{"compound": "stannite-type copper zinc silicon sulfide", "method": "r2SCAN meta-GGA", "volume per atom [Å3/atom]": 17.9, "measured": "Cu2ZnSiS4 (Pmn21): volume 18.26 Å³/atom (296 K, diffraction)"}
{"compound": "rhombohedral Mg6Sb5", "space_group": "R-3c", "method": "r2SCAN+rVV10", "Drude plasma frequency [eV]": 1.87, "Fermi velocity vF (rms) [×10⁵ m/s]": 2.49, "ρ0λ product [×10⁻¹⁶ Ω m²]": 37.1, "smallest principal plasma frequency [eV]": 1.77, "maximum plasma frequency [eV]": 1.91, "ρ0λ along the best axis [×10⁻¹⁶ Ω m²]": 35.7}